Calculated properties

| Formula | Space group | System | Functional | Remark | Result | measured |
|---|---|---|---|---|---|---|
| Ca2Rh3CuSb4 | P-4m2 | - | DFT (r2SCAN) | - | dNN(Rh–Sb) 2.59 Å; dNN(Cu–Sb) 2.63 Å; dNN(Ca–Rh) 3.40 Å | - |
| C₄H₁₂Cu₃Mo₂N₂O₁₀ | P-1, #2 | - | r2SCAN+U+rVV10 | - | elastic stiffness constant C45 -8.2 GPa; elastic stiffness constant C46 5.4 GPa; elastic stiffness constant C56 -2.1 GPa | - |
| Ca₇Ge₆ | Pnma, #62 | - | DFT (r2SCAN) | - | D(EF) 0.42 per eV per atom | - |
| BaPt₂Ga₃ | Cmcm, #63 | - | DFT (r2SCAN) | - | Ga 4p orbital occupancy per atom 2.4; gallium 4p band centre (filled states only, Fermi level at zero) -3.65 eV | - |
| Ag₂GaBS₄ | I-4, #82 | - | DFT (r2SCAN) | - | VB1–VB2 splitting 0.48 eV | - |
| Tl₂AuSn₃S₈ | R3m, #160 | - | r2SCAN+rVV10 | - | dNN(Au–S) 2.35 Å; dNN(Sn–S) 2.52 Å; dNN(Tl–S) 2.93 Å | - |
| Ba₂Sn₃O₈ | C2/m, #12 | -0.75% isotropic strain within the (001) plane | rigid-ion Morse (force field) | - | lowest ω_opt(Γ) (< 0 if imaginary) 81.34 1/cm | - |
| CaSbF₅ | Cc, #9 | - | r2SCAN shifted to the HSE06 gap | - | refractive index at 589 nm at 29° to the c axis 1.53; principal refractive index at 589 nm (47° from a) 1.59; n (E ∥ b, λ = 589 nm) 1.60 | - |
| amorphous Si20Te80 | - | - | r2SCAN+rVV10 | a learned potential made the glass | specific heat capacity in the harmonic approximation at 100 K 0.170 J/g·K; specific heat capacity in the harmonic approximation at 150 K 0.194 J/g·K; specific heat capacity in the harmonic approximation at 200 K 0.207 J/g·K; specific heat capacity in the harmonic approximation at 250 K 0.215 J/g·K; specific heat capacity in the harmonic approximation at room temperature 0.219 J/g·K; specific heat capacity in the harmonic approximation at 400 K 0.224 J/g·K | - |
| dinickel boride | I4/mcm, #140 | - | DFT (r2SCAN) | - | r²SCAN work of adhesion Wad with MgO(001) 0.80 J/m^2; wetting ratio on MgO(001) (r2SCAN) 0.15 | - |
| C₄H₈Li₂O₈ | P-1, #2 | - | r2SCAN+rVV10 | - | elastic stiffness constant C11 63.4 GPa; elastic stiffness constant C12 24.0 GPa; elastic stiffness constant C13 39.4 GPa; elastic stiffness constant C22 46.3 GPa; elastic stiffness constant C23 19.6 GPa; elastic stiffness constant C33 54.6 GPa | - |
| Sr₂HgO₂Br₂ | C2/m, #12 | In_Hg center, 1 in every 4 substituted | MACE-MPA-0 (machine-learned potential) | - | substitution energy E_sub -0.6 eV | - |
| ReFePt | P3m1 | - | DFT (r2SCAN) | not the ground state; doubtful | V/N 14 Å3/atom | - |
| MnV₂(PO₄)₃ | C2/c, #15 | - | hybrid DFT (HSE06) | - | maximum absolute local magnetic moment on Mn (atomic-sphere integration) 4.35 μB; maximum absolute local magnetic moment on V (atomic-sphere integration) 1.18 μB | - |
| EuRuOsP₂ | I-4m2, #119 | osmium-189 Mössbauer spectra | DFT (r2SCAN) | - | Os isomer shift relative to a ¹⁸⁹Ir source 0.56 mm/s | - |
| Rb4Hf3S14 | C2/c | - | r2SCAN+rVV10 | - | V/N 26 Å3/atom | volume 26.11 Å³/atom (153 K, diffraction) |
| Pd₂CrO₆ | P-1, #2 | for T = 300 K | r2SCAN+rVV10 | - | median velocity of phonons carrying heat along the worst-conducting direction 1.6 km s⁻¹; κ-weighted median phonon lifetime for transport along the least conductive direction 30 ps | - |
| YTeO₄F | C2/m, #12 | - | DFT (r2SCAN) | - | high-frequency edge of the phonon DOS 919 1/cm; highest zone-center longitudinal optical phonon frequency 919 1/cm; phonon band centre 336 1/cm; Debye temperature from the mean lattice vibrational frequency 644 K; largest frequency gap in the phonon band structure 272 1/cm; zero-point vibrational energy (ZPVE) 62.4 meV/atom | - |
| Cl as an interstitial at the interface of Si0.5Ge0.5 on Si(111) | - | 1.95×10¹⁴ per cm² | hybrid DFT (HSE06) | the alloy is an ordered stand-in | segregation energy relative to bulk silicon -0.23 eV; interfacial segregation energy relative to bulk Si₀.₅Ge₀.₅ 0.03 eV; E(impurity in Si₀.₅Ge₀.₅) − E(impurity in Si) -0.26 eV | - |
| HfPtNiCu | Pmmm, #47 | - | hybrid DFT (HSE06) | without LO-TO splitting | highest-frequency Γ mode without LO–TO splitting 217 1/cm | - |
| TlPdCl₆ | C2/m, #12 | - | hybrid DFT (HSE06) | - | calculated band gap Eg 1.1 eV | - |
| RbAu | Pm-3m | (100) surface, ending in half a plane of Rb over Au | DFT (r2SCAN) | The ionisation energy lies outside the usual range, so it may be wrong | calculated electronic band gap of the surface 0.53 eV | - |
| Ca₂BiFeO₆ | C2/m, #12 | - | hybrid DFT (HSE06) | - | calculated direct band gap 2.34 eV; calculated Eg^SOC 2.14 eV | - |
| Zr₂B | R3m, #160 | neutral Vac_Zr center (site 1 of 4), 24-atom supercell, Zr-rich conditions | r2SCAN-L | doubtful: it includes the strain energy of another functional's geometry | formation energy 3.7 eV | - |
| HfAsSe | Immm, #71 | - | DFT (r2SCAN) | - | resistivity × MFP, worst axis 230 ×10⁻¹⁶ Ω m² | - |
| Ba₄Pt₂Ga₃ | C2/m, #12 | - | DFT (r2SCAN) | - | optical dielectric constant (real part, 633 nm) -4.0; imaginary permittivity ε″ at 633 nm 12 | - |
| FeRhPd2Pt2 | Pmc21 | - | DFT (r2SCAN) | - | shear modulus 87.7 GPa; tensile modulus 233 GPa; Poisson coefficient 0.33; calculated density 14.6 g/cm^3; bulk modulus (K) 222 GPa; universal elastic anisotropy (AU) 0.63 | - |
| In₃AsP₂ | Cc, #9 | - | r2SCAN + spin-orbit coupling | The undoped crystal's own electrons and holes change the coefficient by 10 μV/K or more up to 10¹⁸ per cm³ at 900 K, and the second set's often at heavier doping and lower temperature too. Those values hang on the gap, and on giving electrons and holes the same relaxation time. r2SCAN usually makes a gap too narrow. HSE06 gives these bands a gap of 1.02 eV | intrinsic S at 600 K -446 μV K⁻¹; intrinsic S at 900 K -277 μV K⁻¹ | - |
| VRu₃ | Pm-3m, #221 | - | DFT (r2SCAN) | - | enthalpy of formation -0.1 eV per atom | - |
| neptunium dioxide | Fm-3m, #225 | - | PET-OMat-S (machine-learned potential) | - | B0 177 GPa | bulk modulus 200 GPa |
| NdNiP | P6₃/mmc, #194 | - | DFT (r2SCAN) | - | mean Bader atomic volume of neodymium 18.8 Å³; mean Bader atomic volume of nickel 15.2 Å³; mean Bader atomic volume of phosphorus 20.8 Å³ | - |
| Ba₂SrReO₆ | R-3, #148 | - | DFT (r2SCAN) | - | V/N 16 Å3/atom | - |